Simulation summary

[r2SCAN] Fe1 O3 Sm1 (#161): E_form = -2.75 eV/atom; vs measured: Fe1 O3 Sm1 (Pnma): formation enthalpy = -1367 kJ/mol (compiled experimental thermochemistry)
[PBE0] Hf2 O7 Sr3 (#68): E_form = -3.35 eV/atom